DFT results

Formula  Space group  Case  measured  Method  Remark  Result
rock-salt PbTe  -  -  linear thermal expansion coefficient 20 10⁻⁶/K (rock-salt, 300 K), Grüneisen parameter 2.03 (rocksalt, X-ray diffraction), heat capacity 50.5 J/(mol K) (298 K), standard entropy 110 J/(mol K) (298.15 K, evaluated compilation)  LDA  -  α$_{V}$/3 (300 K) 16.43 ×10⁻⁶ K⁻¹; average Grüneisen parameter at 300 K 1.984; C$_{p}$ at 300 K 50.76 J/(mol K); entropy at 298.15 K 106.44 J/(mol K)
O3-NaScO$_{2}$  -  -  -  PBEsol  -  frequency of the lowest Γ-point optical mode (negative values denote imaginary frequencies) 167.0 cm-1; α$_{V}$/3 (300 K) 13.27 ×10⁻⁶ K⁻¹; CTE perpendicular to c at 300 K 10.34 ×10⁻⁶ K⁻¹; linear thermal expansivity along c at 300 K 19.15 ×10⁻⁶ K⁻¹; average Grüneisen parameter at 300 K 1.499; C$_{p}$ at 300 K 81.88 J/(mol K)
titanium aluminum nitride Ti$_{2}$AlN  #194  -  Sommerfeld coefficient 5.92 mJ/(mol K²) (MAX phase, low-temperature heat capacity)  PBEsol with the coupling to phonons  -  Sommerfeld constant γ 5.78 mJ/(mol K²)
In  #139  at a pressure of 4 GPa  In (A6 (tetragonal), I4/mmm) at ambient pressure: standard entropy 58.07 J/(mol K) (298 K); In (I4/mmm) at ambient pressure: heat capacity 26.8 J/(mol K) (300 K, labelled as constant-volume specific heat)  PBEsol  -  C$_{p}$ at 300 K 25.86 J/(mol K); entropy at 298.15 K 53.34 J/(mol K)
PbTa2O6  P-31m  -  -  PBEsol  -  frequency of the lowest Γ-point optical mode (negative values denote imaginary frequencies) 22.60 cm-1; direction-averaged optical dielectric constant 5.204; α$_{V}$/3 (300 K) 9.016 ×10⁻⁶ K⁻¹; average Grüneisen parameter at 300 K 1.086; C$_{p}$ at 300 K 175.86 J/(mol K); entropy at 298.15 K 222.39 J/(mol K)
MgCdTe2  P3m1  -  -  PET-OMAD-S (machine-learned potential)  -  frequency of the lowest Γ-point optical mode (negative values denote imaginary frequencies) 30.49 cm-1; α$_{V}$/3 (300 K) 5.317 ×10⁻⁶ K⁻¹; CTE perpendicular to c at 300 K 5.197 ×10⁻⁶ K⁻¹; linear thermal expansivity along c at 300 K 5.558 ×10⁻⁶ K⁻¹; average Grüneisen parameter at 300 K 0.506; C$_{p}$ at 300 K 95.96 J/(mol K)
ZnSe  Cmc21  -  ZnSe (F-43m): linear thermal expansion coefficient 7.1 10⁻⁶/K (273 K), heat capacity 49 J/(mol K) (300 K), standard entropy 16.8 cal/(mol K) (298 K); ZnSe (zincblende, F-43m): Grüneisen parameter 0 (low-temperature limit, from thermal expansion)  PET-OMAD-S (machine-learned potential)  -  α$_{V}$/3 (300 K) 8.371 ×10⁻⁶ K⁻¹; average Grüneisen parameter at 300 K 0.904; C$_{p}$ at 300 K 47.66 J/(mol K); entropy at 298.15 K 73.14 J/(mol K)
Tl2PbSb  P4/nmm  -  -  r2SCAN, quasi-harmonic to first order, at constant pressure, with the electrons' part, if any  -  constant-pressure heat capacity C$_{p}$ at 300 K computed with the r2SCAN functional 107.6 J/(mol K)
LaAg(CO3)2  R3  -  -  PBEsol, quasi-harmonic to first order, at constant pressure  -  isobaric heat capacity C$_{p}$ at 300 K (PBEsol) 170 J/(mol K)
w-BN  -  -  BN (hexagonal, P63/mmc): standard entropy 14.8 J/(mol K) (298 K)  PBEsol  -  entropy at 298.15 K 6.812 J/(mol K)
LaBi$_{3}$ intermetallic  #221  -  -  PET-OMAD-S (machine-learned potential)  -  frequency of the lowest Γ-point optical mode (negative values denote imaginary frequencies) 64.73 cm-1; α$_{V}$/3 (300 K) 24.63 ×10⁻⁶ K⁻¹; average Grüneisen parameter at 300 K 2.795; C$_{p}$ at 300 K 105.20 J/(mol K); entropy at 298.15 K 234.88 J/(mol K)
aluminum antimonide AlSb  #216  -  linear thermal expansion coefficient 4.88 10⁻⁶/K (300 K), Grüneisen parameter 0.6 (high-temperature value, thermal expansion), heat capacity 45.68 J/(mol K) (sphalerite, 273.2 K, calorimetry), standard entropy 65 J/(mol K) (zincblende, 298.15 K)  PBEsol  -  α$_{V}$/3 (300 K) 3.939 ×10⁻⁶ K⁻¹; average Grüneisen parameter at 300 K 0.494; C$_{p}$ at 300 K 45.64 J/(mol K); entropy at 298.15 K 66.54 J/(mol K)
lead mercury fluoride PbHgF$_{4}$  #166  temperature: 300  -  self-consistent phonons (a learned potential corrected by r2SCAN, on DFT's structure as the potential relaxed it when warm)  -  vibrational contribution to the free energy at 300 K by SCPH with an interatomic potential corrected to the r2SCAN level -27.6 meV per atom; lattice vibrational entropy at T = 300 K (SCPH, ML force field corrected to r2SCAN) 208.8 J/(mol K); dynamical stabilization temperature (SCPH, r2SCAN-corrected potential) 0.0 K
wurtzite Si$_{0.5}$Ge$_{0.5}$  -  -  -  PBEsol  -  frequency of the lowest Γ-point optical mode (negative values denote imaginary frequencies) 69.71 cm-1; α$_{V}$/3 (300 K) 3.846 ×10⁻⁶ K⁻¹; CTE perpendicular to c at 300 K 3.633 ×10⁻⁶ K⁻¹; linear thermal expansivity along c at 300 K 4.271 ×10⁻⁶ K⁻¹; average Grüneisen parameter at 300 K 0.554; C$_{p}$ at 300 K 21.59 J/(mol K)
KCo$_{4}$(PO$_{4}$)$_{3}$  #58  -  -  harmonic phonons (r2SCAN+U, with PBEsol+U's Born charges)  -  r2SCAN+U vibrational entropy S$_{vib}$ at 298 K 376 J/(mol K); wavenumber of the softest cell-doubling mode from r²SCAN+U (negative when imaginary) 29 cm-1; first phononic bandgap edge ratio f$_{upper}$/f$_{lower}$ from r2SCAN+U (1 when there is no gap) 1.04; max. phonon frequency at q = 0 (r2SCAN+U, without NAC) 1201 cm-1; lowest phonon frequency ω$_{min}$ in r2SCAN+U (negative if imaginary, otherwise set to 0) 0 cm-1; lowest q = 0 optical phonon wavenumber at the r2SCAN+U level (negative for an unstable mode) 47 cm-1
Pt$_{4}$SiH$_{2}$  #123  element: H, at: M  -  a learned potential, harmonic, at constant volume, on a structure that the potential relaxed and DFT didn't  -  harmonic heat capacity at 298 K by a learned potential 142.8 J/(mol K)
TiPt intermetallic  #62  -  -  PBEsol, quasi-harmonic to first order, at constant pressure, with the electrons' part, if any  relaxed again to an a axis 11% shorter than its try's  isobaric heat capacity C$_{p}$ at 300 K (PBEsol) 48.6 J/(mol K)
strontium osmium antimonide SrOs$_{4}$Sb$_{12}$  #204  -  -  PBEsol, quasi-harmonic to first order, at constant pressure, with the electrons' part, if any  -  isobaric heat capacity C$_{p}$ at 300 K (PBEsol) 422 J/(mol K)
rock-salt TaC  #225  at a pressure of 6 GPa  TaC (B1 (NaCl), Fm-3m) at ambient pressure: linear thermal expansion coefficient 6.3 10⁻⁶/K (MC_x); TaC (Fm-3m) at ambient pressure: heat capacity 36.4 J/(mol K); TaC (NaCl type, Fm-3m) at ambient pressure: standard entropy 10.13 cal/(mol K) (298 K)  PET-OMAD-S (machine-learned potential)  -  α$_{V}$/3 (300 K) 6.042 ×10⁻⁶ K⁻¹; average Grüneisen parameter at 300 K 2.141; C$_{p}$ at 300 K 36.68 J/(mol K); entropy at 298.15 K 45.90 J/(mol K)
C54 TiSi$_{2}$  -  at a pressure of 8 GPa  TiSi2 (Fddd) at ambient pressure: heat capacity 65.5 J/(mol K) (298.15 K), standard entropy 61.086 J/(mol K) (298 K); TiSi2 (orthorhombic, Fddd) at ambient pressure: linear thermal expansion coefficient 10.7 10⁻⁶/K (273 to 1273 K)  PBEsol  -  frequency of the lowest Γ-point optical mode (negative values denote imaginary frequencies) 201.7 cm-1; α$_{V}$/3 (300 K) 7.050 ×10⁻⁶ K⁻¹; average Grüneisen parameter at 300 K 1.470; C$_{p}$ at 300 K 63.78 J/(mol K); entropy at 298.15 K 56.85 J/(mol K)
rutile-type SiO$_{2}$  -  at a pressure of 4 GPa  SiO2 (stishovite, P42/mnm) at ambient pressure: linear thermal expansion coefficient 7.8 10⁻⁶/K (along a, 300 K), linear thermal expansion coefficient 8 10⁻⁶/K (along a, 291 to 773 K), linear thermal expansion coefficient 4.1 10⁻⁶/K (along c, 298 to 673 K), Grüneisen parameter 1.57 (polycrystal, 298 K, ultrasonic pulse), heat capacity 42.3 J/(mol K)  PBEsol  -  frequency of the lowest Γ-point optical mode (negative values denote imaginary frequencies) 211.7 cm-1; α$_{V}$/3 (300 K) 3.764 ×10⁻⁶ K⁻¹; CTE perpendicular to c at 300 K 4.669 ×10⁻⁶ K⁻¹; linear thermal expansivity along c at 300 K 1.955 ×10⁻⁶ K⁻¹; average Grüneisen parameter at 300 K 1.166; C$_{p}$ at 300 K 41.82 J/(mol K)
erbium chloride ErCl$_{3}$  #155  -  ErCl3 (C2/m): heat capacity 24 cal/(mol K) (298 K); ErCl3 (monoclinic, AlCl3 type, C2/m): standard entropy 175.1 J/(mol K) (298 K)  PBEsol, harmonic  -  harmonic ZPVE at the GGA-PBEsol level 26.9 meV per atom; vibrational entropy at 298 K (PBEsol) 164.0 J/(mol K); constant-volume heat capacity at 298 K (PBEsol, harmonic approximation) 94.4 J/(mol K)
SnGe4Te5  R3m  -  -  PBEsol, quasi-harmonic to first order, at constant pressure  -  isobaric heat capacity C$_{p}$ at 300 K (PBEsol) 247 J/(mol K)
zirconium nickel antimonide Zr$_{3}$Ni$_{3}$Sb$_{4}$  #220  element: Sb  -  a learned potential, harmonic, at constant volume, on a structure that the potential relaxed and DFT didn't  -  harmonic heat capacity at 298 K by a learned potential 235 J/(mol K)
Li$_{2}$PdIn intermetallic  #216  -  -  PBEsol  -  frequency of the lowest Γ-point optical mode (negative values denote imaginary frequencies) 144.0 cm-1; α$_{V}$/3 (300 K) 17.59 ×10⁻⁶ K⁻¹; average Grüneisen parameter at 300 K 1.501; C$_{p}$ at 300 K 92.80 J/(mol K); entropy at 298.15 K 124.48 J/(mol K)
K2NaSb  F-43m  element: Na  -  PBEsol, harmonic, at constant volume  -  constant-volume heat capacity at 298 K (PBEsol, harmonic approximation) 97.6 J/(mol K)
lithium beryllium arsenide LiBeAs  #129  -  -  PET-OMAD-S (machine-learned potential)  -  entropy at 298.15 K 68.04 J/(mol K)
InGaN2  R3m  -  -  PBEsol  -  frequency of the lowest Γ-point optical mode (negative values denote imaginary frequencies) 102.5 cm-1; α$_{V}$/3 (300 K) 4.346 ×10⁻⁶ K⁻¹; CTE perpendicular to c at 300 K 4.952 ×10⁻⁶ K⁻¹; linear thermal expansivity along c at 300 K 3.132 ×10⁻⁶ K⁻¹; average Grüneisen parameter at 300 K 0.863; C$_{p}$ at 300 K 75.56 J/(mol K)
pyrite-type OsTe$_{2}$  -  element: Te  -  r2SCAN+rVV10, harmonic  -  r2SCAN ratio of the top to the bottom of the first phonon gap (1 if gapless) 1; zero-point energy (ZPE) calculated with r2SCAN 29.9 meV per atom; r2SCAN vibrational entropy at 298 K 99.3 J/(mol K); mean vibration frequency of tellurium atoms with the r²SCAN meta-GGA 166 cm-1; ⟨F⟩_Te (r²SCAN) 221 N/m; 1D u$_{rms}$(Te) at 0 K (r2SCAN) 0.0298 Å
2H delafossite AgCoO$_{2}$  -  -  -  PBEsol  -  entropy at 298.15 K 74.16 J/(mol K)
Ca3CdCr8O16  P-4m2  -  -  a learned potential, harmonic, at constant volume, on a structure that the potential relaxed and DFT didn't  -  harmonic heat capacity at 298 K by a learned potential 515 J/(mol K)
In2S3  Cc  -  In2S3 (I41/amd): heat capacity 118 J/(mol K) (298.15 K, evaluated compilation), standard entropy 163.6 J/(mol K) (298.15 K, evaluated compilation); In2S3 (tetragonal beta, ordered-vacancy defect spinel, I41/amd): linear thermal expansion coefficient 11.7 10⁻⁶/K (in the basal plane, 309 to 704 K, temperature-dependent synchrotron powder XRD)  PET-OMAD-S (machine-learned potential)  -  frequency of the lowest Γ-point optical mode (negative values denote imaginary frequencies) 47.12 cm-1; α$_{V}$/3 (300 K) 8.354 ×10⁻⁶ K⁻¹; average Grüneisen parameter at 300 K 0.334; C$_{p}$ at 300 K 114.95 J/(mol K); entropy at 298.15 K 168.10 J/(mol K)